- double perovskite Sr2CoIrO6 (space group C2/m): HSE06 bandgap calculated with the HSE06 hybrid functional 0.00 eV
- Ni<sub>5</sub>BaSb<sub>3</sub> (space group Cmcm, orthorhombic): r2SCAN magnetic moment 0.0 μB/atom
- Al<sub>8</sub>YLi<sub>4</sub> (space group I4/mmm, tetragonal): PBE formation energy per atom -0.2 eV atom⁻¹
- ThCr2Si2-type Cu<sub>2</sub>BaS<sub>2</sub>: r2SCAN computed E<sub>gap</sub> 0.8 eV [measured: Cu2BaS2 (phase not stated): band gap = 2.3 eV]
- diamond cubic tin, +2.25% biaxial strain in (110), no Poisson relaxation: MS2 N(E) within ~0.2 eV of E<sub>F</sub> 0.066 states/eV per atom
- Pd<sub>4</sub>RbSi<sub>4</sub> (space group I4/m, tetragonal): r2SCAN solar absorptance of a flat surface 57 %, −ε′/ε″ (633 nm) 0.00, 633 nm reflectivity 45 %, visible light transmittance of a film 10 nm thick 23 %, difference in reflectivity between polarization directions at a wavelength of 633 nm 8 points, average interband ε<sub>2</sub> from 800 to 2500 nm 2.7
- TiCrO<sub>4</sub> (space group Pmn2<sub>1</sub>, orthorhombic): r2SCAN+U (remark: the magnetic order is undecided) magnetic moment 0.3 μB/atom
- Zn<sub>2</sub>AgPd (space group Fm-3m, cubic): r2SCAN mass density 9.78 g/cm3, ΔE vs. competing phases 34 meV per atom, cohesive energy per atom 2.78 eV atom⁻¹, total DOS at the Fermi energy 0.29 per eV per atom
- Al<sub>2</sub>NP (space group P3m1, trigonal): PET-OMAD-S (machine-learned potential) Voigt–Reuss–Hill shear modulus 45.13 GPa, polycrystalline Young's modulus (Hill) 119.3 GPa, elastic tensor component C<sub>11</sub> 166.3 GPa, elastic tensor component C<sub>12</sub> 76.54 GPa, elastic tensor component C<sub>13</sub> 66.80 GPa, elastic tensor component C<sub>33</sub> 264.3 GPa
- B<sub>2</sub>AsSb (space group P-4m2, tetragonal), -2.25% biaxial strain in (001), no Poisson relaxation: PBEsol E<sub>strained</sub> − E<sub>unstrained</sub> 15.45 meV per atom, average in-plane normal stress (+ tensile, − compressive) -7.262 GPa
- Pd<sub>2</sub>Mg<sub>5</sub>Ca<sub>3</sub> (space group P4/mbm, tetragonal), compare: mixture: BEEF-vdW BEEF-vdW formation energy -0.384 eV atom⁻¹, BEEF-vdW ensemble spread in E<sub>form</sub> 0.089 eV atom⁻¹, ensemble spread of the energy of decomposition into competing phases 10 meV per atom, fraction of the ensemble in which it is lower in energy than the mixture of competing phases 0.0 %
- monoclinic lithium manganese(III) oxide: r2SCAN+U magnetic moment 0.0 μB/atom
- L12 scandium trialuminide, -4.5% biaxial strain in (110), no Poisson relaxation: LDA N(E) within ~0.2 eV of E<sub>F</sub> 0.290 states/eV per atom, average band velocity magnitude at E<sub>F</sub> 7.587 10⁵ m/s, E<sub>strained</sub> − E<sub>unstrained</sub> 57.55 meV per atom, average in-plane normal stress (+ tensile, − compressive) -13.88 GPa
- zinc telluride (ZnTe), +3% uniaxial deformation along [111]: PBE+D3 volume 29 Å^3/atom [measured: unstrained ZnTe (F-43m): volume = 28.08 Å³/atom (diffraction)]
- GeSiCSn (space group P3m1), (11-20) surface, 3.7 Å film: PBE valence band maximum below the vacuum level 4.8 eV
- CdCaCs<sub>4</sub>Se<sub>4</sub> (space group I-4, tetragonal): HSE06 computed minimum vertical gap between the valence and conduction bands 3.14 eV